Within PBEsol, quasi-harmonic to first order, at constant pressure, with the electrons' part, if any, orthorhombic AlB4Lu in #65 is found to have a heat capacity at constant pressure at 300 K by PBEsol of 97.8 J/(mol K).
Li5Sn in P6/mmm was studied in r2SCAN, harmonic, at constant volume, where its harmonic heat capacity at 298 K by r2SCAN equals 132.0 J/(mol K).
Within PBEsol, harmonic, at constant volume, rhombohedral CoO3Pr in #167 is found to have a harmonic heat capacity at 298 K by PBEsol of 99.5 J/(mol K).
Experiment gives Mg2Si (Fm-3m) a linear thermal expansion coefficient of 14.8 10⁻⁶/K (CaF2 type), a Grüneisen parameter of 1.32 (high-temperature value, thermal expansion), a heat capacity of 68.43 J/(mol K) (298.15 K, calorimetry) and a standard entropy of 75.799 J/(mol K) (298.15 K, calorimetry). cubic Mg2Si was studied in PET-OMAD-S (machine-learned potential), where its lowest optical phonon at the zone centre (negative if imaginary) equals 256.1 cm⁻¹, its mean linear thermal expansion coefficient at 300 K equals 13.54 10⁻⁶/K, its mean Grüneisen parameter at 300 K equals 1.193, its heat capacity at constant pressure at 300 K equals 68.58 J/(mol K) and its entropy at 298.15 K equals 77.22 J/(mol K).
Within PBEsol, harmonic, at constant volume, NaHgBi in F-43m is found to have a harmonic heat capacity at 298 K by PBEsol of 73.2 J/(mol K).
Experimentally, MgO3Si (R-3) at ambient pressure has a linear thermal expansion coefficient of 8.13 10⁻⁶/K (298 to 876 K, X-ray cell volumes) and a heat capacity of 77 J/(mol K) (300 K, smoothed fit to three published calorimetric data sets). Experimentally, MgO3Si (akimotoite, R-3) at ambient pressure has a standard entropy of 54.013 J/(mol K) (298 K). Experimentally, MgO3Si (orthorhombic) at ambient pressure has a Grüneisen parameter of 0.926 (298 K, from measured expansion, bulk modulus and heat capacity). akimotoite (MgO3Si) (at p = 12 GPa) was studied in PBEsol, where its lowest optical phonon at the zone centre (negative if imaginary) equals 309.7 cm⁻¹, its mean linear thermal expansion coefficient at 300 K equals 4.764 10⁻⁶/K, its mean Grüneisen parameter at 300 K equals 1.198, its heat capacity at constant pressure at 300 K equals 76.30 J/(mol K) and its entropy at 298.15 K equals 49.535 J/(mol K).
cubic CaS4Sr3 in #221 was studied in PET-OMAD-S (machine-learned potential), where its mean linear thermal expansion coefficient at 300 K equals 14.70 10⁻⁶/K, its mean Grüneisen parameter at 300 K equals 1.546, its heat capacity at constant pressure at 300 K equals 192.40 J/(mol K) and its entropy at 298.15 K equals 266.48 J/(mol K).
As measured, CdTe (F-43m) has a standard entropy of 100 J/(mol K) (single crystal, 298 K) and a highest zone-centre phonon of 141 cm⁻¹ (Raman scattering). Within r2SCAN, harmonic, wurtzite CdTe in P63mc is found to have a vibrational entropy at 298 K by r2SCAN of 95.6 J/(mol K), a lowest phonon among the waves that double the cell (negative if imaginary) by r2SCAN of 24 cm⁻¹, a highest phonon at Γ without the LO shift by r2SCAN of 142 cm⁻¹, a mean phonon frequency by r2SCAN of 99 cm⁻¹, a zero-point energy by r2SCAN of 18.4 meV per atom and a most imaginary phonon (negative, or 0 if there is none) by r2SCAN of 0 cm⁻¹.
high-temperature tetragonal NbO5P was studied in r2SCAN, harmonic, at constant volume, where its harmonic heat capacity at 298 K by r2SCAN equals 114.1 J/(mol K).
La2CF in R-3m was studied in r2SCAN+rVV10, harmonic, where its ratio of the lowest phonon gap's upper edge to its lower (1 if there is no gap) by r2SCAN equals 1.07, its zero-point energy by r2SCAN equals 36.7 meV per atom and its vibrational entropy at 298 K by r2SCAN equals 125.6 J/(mol K).
Within PET-MAD, anharmonic (SCPH), at 300 K (on a structure that the potential relaxed and DFT didn't), trigonal H2NaPd2 in #164 (temperature: 300) is found to have a volume at 300 K by SCPH in a learned potential of 11.61 Å³ per atom and a vibrational entropy at 300 K by SCPH in a learned potential of 126.0 J/(mol K).
When As2O3 (P21/c) is measured, the standard entropy is 117 J/(mol K) (claudetite, 298.15 K). Within r2SCAN+rVV10, harmonic, claudetite (As2O3) is found to have a ratio of the lowest phonon gap's upper edge to its lower (1 if there is no gap) by r2SCAN of 1.08, a zero-point energy by r2SCAN of 66.1 meV per atom and a vibrational entropy at 298 K by r2SCAN of 113.0 J/(mol K).
PrCd3 in Fm-3m was studied in PBEsol, harmonic, where its ratio of the lowest phonon gap's upper edge to its lower (1 if there is no gap) by PBEsol equals 1, its zero-point energy by PBEsol equals 17.3 meV per atom and its vibrational entropy at 298 K by PBEsol equals 190.4 J/(mol K).
rhombohedral NaS2Ti in #166 was studied in PBEsol, where its entropy at 298.15 K equals 112.12 J/(mol K).
Within PBEsol, quasi-harmonic to first order, at constant pressure, with the electrons' part, if any, MgS2 in Pa-3 is found to have a heat capacity at constant pressure at 300 K by PBEsol of 66.6 J/(mol K).
Within PBEsol+DMFT at 600 K with a fixed double counting, MgNi2P in Pnma is found to have a magnetic ions' share of the states at the poorer edge of the gap by DMFT, taken as 0 if there is no gap or a wide band sets it of 0.0 % and an electronic heat capacity coefficient by DMFT of 4.4 mJ/(mol K²).